According to r2SCAN+rVV10, Tl2MnSnTe4 (space group I-42m) has a volume of 32.1 Å³ per atom. When it is measured, the volume is 31.72 Å³/atom (175 K, diffraction).
According to DFT (r2SCAN), Gd2Zn2O5 (space group P2/m) has a volume of 13.6 Å³ per atom.
According to r2SCAN+U, RbCrW2O8 (space group P-3m1) has a volume of 17.4 Å³ per atom.
At the DFT (PBEsol) level, Sr2CuO2Cl2 (space group I4/mmm) shows a volume of 17.2 Å³ per atom. Measurements on Sr2CuO2Cl2 (I4/mmm) find a volume of 17.63 Å³/atom (diffraction).
At the r2SCAN+rVV10 level, BC9N2Br2Cl5F2 (space group P-1) shows a volume of 16.2 Å³ per atom. Experiment gives it a volume of 16.62 Å³/atom (90 K, diffraction).
According to DFT (PBEsol), TiV2Ru (space group F-43m) (at 6 GPa) has a volume of 13.2 Å³ per atom.
According to PET-OMat-S (machine-learned potential), TiMo2 (space group Cmme) has a volume of 16.1 Å³ per atom.
At the rev-vdW-DF2 level, PtTe (space group R-3m) shows a volume of 23.1 Å³ per atom. Experimentally, PtTe (R-3m) has a volume of 22.65 Å³/atom (diffraction).